Simulation summary

crystal & symmetry & method & isochoric molar heat capacity at 50 K [J/(mol K)] & isochoric molar heat capacity at 100 K [J/(mol K)] & isochoric molar heat capacity at 200 K [J/(mol K)] & isochoric molar heat capacity at 298 K [J/(mol K)] & isochoric molar heat capacity at 600 K [J/(mol K)] & isochoric molar heat capacity at 1000 K [J/(mol K)] & lab value \\
\hline
norbergite (Mg$_{3}$SiO$_{4}$F$_{2}$) & - & r2SCAN & 11 & 54 & 134 & 177 & 225 & 240 & - \\
Cu$_{2}$ZnSnS$_{4}$ & P$\bar{4}$2m, no. 111 & r2SCAN & 56.0 & 110.4 & 164.8 & 181.6 & 195.2 & 197.6 & Cu2ZnSnS4 (I-4): heat capacity 190 J/(mol K) (polycrystal, 295 K, relaxation calorimetry) \\
ordered YAgTe$_{1.5}$Se$_{0.5}$ & Cm, no. 8 & r2SCAN+rVV10 & 52.0 & 81.2 & 94.4 & 97.2 & 99.2 & 99.6 & - \\
vlodavetsite (Ca$_{2}$Al(SO$_{4}$)$_{2}$ClF$_{2}$·4H$_{2}$O) & - & r2SCAN & 78 & 182 & 316 & 406 & 538 & 602 & - \\
Ba$_{7}$Nb(BO$_{3}$)$_{6}$ & R$\bar{3}$, no. 148 & r2SCAN & 147 & 307 & 467 & 560 & 698 & 755 & - \\
Zn$_{2}$Sn$_{2}$As$_{3}$N & C2, no. 5 & r2SCAN & 57.6 & 116.8 & 164.8 & 181.6 & 194.4 & 197.6 & - \\
Pd$_{2}$In$_{3}$ & P$\bar{3}$m1, no. 164 & r2SCAN & 57.5 & 98.5 & 117.0 & 121.0 & 124.0 & 124.5 & - \\
AgBiZnO$_{4}$ & Imma, no. 74 & r2SCAN & 39.2 & 75.6 & 124.6 & 147.0 & 166.6 & 171.5 & - \\
NH$_{4}$AlF$_{4}$ & P4$_{2}$/mbc, no. 135 & r2SCAN+rVV10 & 17 & 53 & 107 & 137 & 178 & 204 & - \\
CaPt(BO$_{3}$)$_{2}$ & R$\bar{3}$, no. 148 & r2SCAN & 17 & 55 & 115 & 154 & 210 & 233 & - \\
ordered Ta$_{0.5}$Nb$_{0.5}$ON & C2/m, no. 12 & r2SCAN & 7.8 & 23.1 & 44.1 & 55.5 & 68.4 & 72.3 & - \\
GdB3O6 & C2/c & r2SCAN & 20 & 55 & 105 & 141 & 202 & 229 & - \\
Ag$_{3}$AsS$_{4}$ & Pmn2$_{1}$, no. 31 & r2SCAN & 77.6 & 125.6 & 170.4 & 184.8 & 195.2 & 198.4 & - \\
ZrCr$_{2}$ & Cmcm, no. 63 & r2SCAN & 17.1 & 45.9 & 65.4 & 70.2 & 73.8 & 74.4 & - \\
TbVO3 & Pnma & r2SCAN+U & 13.5 & 36.5 & 75.5 & 96.5 & 116.0 & 121.5 & - \\
NiCrV4O12 & P1 & r2SCAN+U & 50 & 139 & 261 & 328 & 407 & 432 & - \\